Simulation summary

* MgPtS2 (C2/m): r2SCAN+rVV10 density 6.44 g/cm³, energy above competing phases 185 meV/atom, cohesive energy 4.45 eV/atom
* Al, +0.75% equibiaxial strain in (001): EAM (force field) volume 16.7 Å³ per atom; vs measured: unstrained Al (Fm-3m): volume 16.41 Å³/atom (diffraction)
* NbWC (Pmn21): DFT-r2SCAN formation energy -0.38 eV per atom
* SnHg₂Se₄ (I4̄): r2SCAN+rVV10 density 7.05 g/cm³, energy above competing phases 12 meV/atom, cohesive energy 2.57 eV/atom; vs measured: density 7.03 g/cm³ (thiogallate (defect chalcopyrite))